DFT results

The (100) surface of Ti2Ni2Al (P4/mbm) (10.1 Å film) was studied in HSEsol, where its calculated E_g equals 0.00 eV.
Conduction-band electrons in Ca(N₃)₂ (Fddd) was studied in r²SCAN with spin–orbit coupling, where its Seebeck coefficient at 300 K and a carrier concentration of 1e+18 cm⁻³ equals -493 uV/K, its Seebeck coefficient at 300 K and a carrier concentration of 1e+19 cm⁻³ equals -298 uV/K, its Seebeck coefficient at 300 K and a carrier concentration of 1e+20 cm⁻³ equals -125 uV/K and its Seebeck coefficient at 300 K and a carrier concentration of 1e+21 cm⁻³ equals -53 uV/K.
Hole-type charge carriers in CoAuS₂ (P6₃/mmc) was studied in r²SCAN with spin–orbit coupling (remark: The undoped crystal's own electrons and holes change the coefficient by 10 μV/K or more up to 10¹⁹ per cm³ at 600 K and up to 10²⁰ at 900 K, and the second set's often at heavier doping and lower temperature too. Those values, of which some even have their sign reversed, hang on the gap, and on giving electrons and holes the same relaxation time. r2SCAN usually makes a gap too narrow. HSE06 gives these bands a gap of 1.17 eV), where its Seebeck coefficient at 600 K and a carrier concentration of 1e+19 cm⁻³ equals 333 uV/K and its Seebeck coefficient at 600 K and a carrier concentration of 1e+20 cm⁻³ equals 227 uV/K.
Within r²SCAN+rVV10, BiPdIn₂S₆ (P2₁/m) is found to have an In 5s-band center vs. E_F (occupied states) of -6.26 eV, an electron occupation of the 5p subshell per indium atom of 1.6, an electron occupation of the 3p subshell per sulfur atom of 4.6 and a S 3p-band center vs. E_F (occupied states) of -2.67 eV.
Within GGA-PBEsol, Y2CuIn (P4/mmm) is found to have a resistivity ρ at 300 K of 47.7 micro-ohm cm.
In₃Al₁₃S₂₁ (Cm) was studied in r²SCAN, where its second-order elastic constant C11 equals 57.6 GPa, its second-order elastic constant C12 equals 18.4 GPa, its second-order elastic constant C13 equals 9.4 GPa, its second-order elastic constant C22 equals 52.2 GPa, its second-order elastic constant C23 equals 9.7 GPa and its second-order elastic constant C33 equals 67.2 GPa.
La₄Co₃RuSi₄ (P-4m2) was studied in r²SCAN, where its volume per atom equals 20.5 Å³/atom.
Within r²SCAN, monoclinic BaCO₃ is found to have a one-dimensional r.m.s. amplitude of vibration of barium atoms at 298 K of 0.101 Å, a one-dimensional r.m.s. amplitude of vibration of carbon atoms at 298 K of 0.104 Å and a one-dimensional r.m.s. amplitude of vibration of oxygen atoms at 298 K of 0.130 Å.
Within r²SCAN, Zr₄C₂O (P-1) is found to have a length of lattice vector a of 3.277 Å, a unit cell dimension b of 5.685 Å and a lattice parameter c of 6.350 Å.
Within r²SCAN, Ca2La2Pt3 (R-3m) is found to have a Ca 3d partial density of states at the Fermi level per eV per Ca atom of 0.41, a La 5d partial density of states at the Fermi level per eV per La atom of 0.97, a La 4f partial density of states at the Fermi level per eV per La atom of 0.090 and a Pt 5d partial density of states at the Fermi level per eV per Pt atom of 0.17.
Within the Boltzmann equation for a metal (r²SCAN, scaled by Ziman's formula, with PBEsol's spin-orbit correction), Pt₂SbTe₂ (P6₃/mmc) (spin-orbit: if heavy) is found to have a phonon contribution to the resistivity at 77 K from Ziman's formula with the r2SCAN functional and any spin-orbit coupling (SOC) correction of 8.37 micro-ohm cm.
Ba₂PtGa (R3m) was studied in r²SCAN, where its volume per atom equals 39.1 Å³/atom.
Within RPA+ on HSE06's orbitals, Mg interstitial migration in wurtzite ZnO (charge state +2) (remark: this method missed its lab check) is found to have a migration barrier in the (0 0 1) plane of 1.01 eV.
RbKMnCl4 (P21/m) was studied in HSE, where its largest sphere-integrated Mn moment magnitude equals 4.31 μB.
Within r²SCAN, SrIr4SnP2 (P4/mmm) is found to have a reflection dip wavelength λ_dip of 580 nm and a reflectance at the dip of 43 %.
Within r²SCAN, Y₅Pd₂Ga (I4/mcm) is found to have a density of states at the Fermi energy of 0.96 per eV per atom.
Ag₂CuFeF₇ (C2/c) was studied in r²SCAN+U, where its second-order elastic constant C11 equals 133 GPa, its second-order elastic constant C12 equals 67.9 GPa, its second-order elastic constant C13 equals 62.7 GPa, its second-order elastic constant C22 equals 102 GPa, its second-order elastic constant C23 equals 44.5 GPa and its second-order elastic constant C33 equals 96.1 GPa.
ScPt₂Cu (P4/mmm) was studied in r²SCAN, where its bare Drude plasma energy equals 3.36 eV, its unscreened plasma energy (minimum over polarisation directions) equals 3.16 eV, its lowest bulk plasmon energy equals 12.94 eV, its quasi-static Q_LSPR (−ε_1/ε_2) at 633 nm equals 0.03, its α_s (opaque sample) equals 41 % and its VLT (10 nm film) equals 13 %.
Cu₄InB₆Se₆ (R-3) (temperature: 300) was studied in Boltzmann equation in r²SCAN, where its mean ratio of phonon line width to phonon frequency at 300 K (DFT-BTE, r2SCAN) equals 4.60 %.
Within r²SCAN with spin–orbit coupling, conduction-band electrons in Rb₂Sr(SeO₄)₂ (R-3m) is found to have a Seebeck coefficient at 600 K and a carrier concentration of 1e+18 cm⁻³ of -501 uV/K, a Seebeck coefficient at 600 K and a carrier concentration of 1e+19 cm⁻³ of -305 uV/K and a Seebeck coefficient at 600 K and a carrier concentration of 1e+20 cm⁻³ of -130 uV/K.
Within r²SCAN+rVV10 with HSE06 band edges, a S vacancy defect in Ba₂HfSe₂S₂ (I4/mmm) (under the most favorable growth conditions for the defect) (remark: further charges may be stable) is found to have a midgap formation energy of -0.24 eV.
NiTe₂ (Pa-3) was studied in r²SCAN, where its bulk modulus K equals 50 GPa. When NiTe2 (P-3m1) is measured, the bulk modulus is 53.3 GPa (synchrotron powder XRD at room temperature).
Bi on Pb's site in NaPbB5O9 (P21/c) (in the growth that favours it most) was studied in r²SCAN with HSE06 band edges (remark: further charges may be stable), where its formation energy in the +1 charge state with the Fermi level at the valence band maximum equals -2.45 eV, its formation energy in the 0 charge state with the Fermi level at the valence band maximum equals 1.52 eV and its formation energy in the -1 charge state with the Fermi level at the valence band maximum equals 6.31 eV.
Within HSE, a random alloy of MoSe1.485Te0.515 (R3m) is found to have a calculated band gap with SOC of 1.37 eV, a calculated direct band gap of 1.76 eV and a calculated bowing constant of the band gap of -0.09 eV.